{"formula": "SnSe (NaCl type, Fm-3m, Z = 4, 298 K)", "source": "measured", "unit cell volume": "214.9 Å³, or 26.87 Å³ per atom"}
{"formula": "CeVO4 (wakefieldite, zircon type, I41/amd, Z = 4, natural mineral with small Pb content)", "source": "measured", "unit cell volume": "350.9 Å³, or 14.62 Å³ per atom"}
{"formula": "Se (P3121, 3 atoms per cell, 286 K)", "source": "measured", "unit cell volume": "81.12 Å³, or 27.04 Å³ per atom"}
{"formula": "KNb3O8 (Cmcm, Z = 4, diffraction)", "source": "measured", "unit cell volume": "715.7 Å³, or 14.91 Å³ per atom"}
{"formula": "MgB2 (hexagonal AlB2-type, P6/mmm, 3 atoms per cell, 300 K, single-crystal x-ray diffraction)", "source": "measured", "unit cell volume": "29.03 Å³, or 9.68 Å³ per atom"}
{"formula": "K2Ga2As3 (P21/c, 56 atoms per cell, diffraction)", "source": "measured", "unit cell volume": "1453 Å³, or 25.95 Å³ per atom"}
{"formula": "LuRh2 (Fd-3m, Z = 8, diffraction)", "source": "measured", "unit cell volume": "397.9 Å³, or 16.58 Å³ per atom"}
{"formula": "LuMnO3 (P63cm, 30 atoms per cell, single crystal, powder X-ray diffraction of ground crystal)", "source": "measured", "unit cell volume": "360 Å³, or 12.00 Å³ per atom"}